galena (PbS) in Fm-3m, at 1 GPa
functional: DFT (PBEsol)
remark: without LO-TO splitting
highest Γ-point phonon frequency: 77 cm-1
expt.: PbS (Fm-3m) at ambient pressure: highest zone-centre phonon 65.04 cm⁻¹ (300 K, zone-centre TO phonon)

InScN2 in R3m, at 5 gigapascals
functional: DFT-LDA
theoretical direct gap E_g,dir: 1.467 eV

Sb2S3 in Pnma, 2D sheet, number of layers: 1
functional: PBE+D3(BJ)
cleavage energy: 0.58 J m-2

Y3AgIr2 in P-3m1
functional: DFT (PBEsol)
cell volume per atom: 20.3 Å^3/atom

CoRbO2 in Ama2, transition: Néel
functional: r²SCAN+U fit to orders, mean field
mean-field T_N from exchange constants fitted to magnetic orderings: 1177 K

BeTe in F-43m, start: r²SCAN
functional: G₀W₀@r²SCAN
lowest direct QP gap from one-shot GW starting from r2SCAN: 5.07 eV
direct QP gap minus fundamental QP gap (G_0W_0 from r2SCAN): 1.81 eV
expt.: smallest direct gap 4.1 eV (298 K)

BeZrHf2N in Cmcm
functional: r2SCAN meta-GGA
incompressibility: 152 GPa

SrIrGe3 in I4mm
functional: r2SCAN meta-GGA
electrical resistivity at 300 K: 28.2 micro-ohm cm

SnZnNa in P4/nmm
functional: DFT (PBE)
formation enthalpy: -0.12 eV/atom

CeNi5 in P6/mmm
functional: r2SCAN meta-GGA
maximum magnetic moment on an individual atom: 0.47 Bohr magnetons
magnetisation μ_0M: 0.16 T
absolute DOS spin polarization at E_F: 53 %

GaAs containing 10^18.3 Mg atoms/cm³, grown at 800 °C and anion richness 0.94 (0 = anion-poor, 1 = anion-rich)
functional: HSE (33% exact exchange) defect and phase energies in mass action
solid solubility as log10(atoms/cm³): 18.55
supersaturation Δμ: -0.106 eV

CoCa2H5 in I4mm
functional: DD-r²SCANH
DD-r2SCANH minimum direct gap minus fundamental gap: 0.04 eV